{"formula": "Ho2CF2 (P-3m1, Z = 1, powder XRD)", "source": "lab-measured", "unit cell volume": "72.52 Å³, or 14.50 Å³ per atom"}
{"formula": "BaY2Si2O7F2 (P-1, 28 atoms per cell, 293 K, diffraction)", "source": "lab-measured", "unit cell volume": "374.3 Å³, or 13.37 Å³ per atom"}
{"formula": "RuS2 (pyrite, Pa-3, Z = 4)", "source": "lab-measured", "unit cell volume": "174.7 Å³, or 14.56 Å³ per atom"}
{"formula": "K2C2O4 (Pbam, 16 atoms per cell, diffraction)", "source": "lab-measured", "unit cell volume": "229.6 Å³, or 14.35 Å³ per atom"}
{"formula": "C6H11O2N (Pca21, 80 atoms per cell, 293 K, diffraction)", "source": "lab-measured", "unit cell volume": "685.4 Å³, or 8.57 Å³ per atom"}
{"formula": "Be2W (P63/mmc, 12 atoms per cell, powder X-ray diffraction)", "source": "lab-measured", "unit cell volume": "125.2 Å³, or 10.43 Å³ per atom"}
{"formula": "ZnNi3B2 (C2/m, 24 atoms per cell, 293 K, diffraction)", "source": "lab-measured", "unit cell volume": "227.7 Å³, or 9.49 Å³ per atom"}
{"formula": "Zn4B6O13 (I-43m, 46 atoms per cell, 60 K, diffraction)", "source": "lab-measured", "unit cell volume": "417.3 Å³, or 9.07 Å³ per atom"}
{"formula": "Bi2Te3 (rhombohedral tetradymite, R-3m, hexagonal axes, 15 atoms per cell)", "source": "lab-measured", "unit cell volume": "507.4 Å³, or 33.83 Å³ per atom"}
{"formula": "InSb (F-43m, 8 atoms per cell)", "source": "lab-measured", "unit cell volume": "268.3 Å³, or 33.54 Å³ per atom"}
{"formula": "BaSnSi3O9 (pabstite, P-6c2, Z = 2, synthetic)", "source": "lab-measured", "unit cell volume": "386.8 Å³, or 13.81 Å³ per atom"}
{"formula": "PdS (tetragonal, P42/m, 16 atoms per cell, single crystal, X-ray diffraction)", "source": "lab-measured", "unit cell volume": "273.2 Å³, or 17.08 Å³ per atom"}
{"formula": "KCuF3 (I4/mcm, 20 atoms per cell, diffraction)", "source": "lab-measured", "unit cell volume": "269.8 Å³, or 13.49 Å³ per atom"}
{"formula": "NaNdGa4S8 (Fddd, Z = 16, diffraction)", "source": "lab-measured", "unit cell volume": "4921 Å³, or 21.97 Å³ per atom"}
{"formula": "ScVO4 (I41/amd, 24 atoms per cell, diffraction)", "source": "lab-measured", "unit cell volume": "281.3 Å³, or 11.72 Å³ per atom"}
{"formula": "YCd3 (Fm-3m, Z = 4, diffraction)", "source": "lab-measured", "unit cell volume": "407.2 Å³, or 25.45 Å³ per atom"}
{"formula": "Ca2CdSb2 (Pnma, 20 atoms per cell, 120 K, diffraction)", "source": "lab-measured", "unit cell volume": "585 Å³, or 29.25 Å³ per atom"}
{"formula": "NdSb (NaCl type, Fm-3m, 8 atoms per cell)", "source": "lab-measured", "unit cell volume": "251.1 Å³, or 31.39 Å³ per atom"}
{"formula": "SrH7C2PO8 (P21/c, Z = 4, 298 K, diffraction)", "source": "lab-measured", "unit cell volume": "734.1 Å³, or 9.66 Å³ per atom"}
{"formula": "La2Co7 (Gd2Co7 type, R-3m, hexagonal axes, 54 atoms per cell, powder)", "source": "lab-measured", "unit cell volume": "826.8 Å³, or 15.31 Å³ per atom"}
{"formula": "InBi (P4/nmm, 4 atoms per cell, single crystal, single-crystal X-ray diffraction)", "source": "lab-measured", "unit cell volume": "119 Å³, or 29.74 Å³ per atom"}
{"formula": "Ta3Sb (A15, Pm-3n, Z = 2)", "source": "lab-measured", "unit cell volume": "145.4 Å³, or 18.18 Å³ per atom"}
{"formula": "Ni3S4 (Fd-3m, 56 atoms per cell)", "source": "lab-measured", "unit cell volume": "852 Å³, or 15.21 Å³ per atom"}
{"formula": "LaFeO3 (orthorhombic perovskite, Pnma, Z = 4, Pnma setting, powder X-ray diffraction)", "source": "lab-measured", "unit cell volume": "242.9 Å³, or 12.14 Å³ per atom"}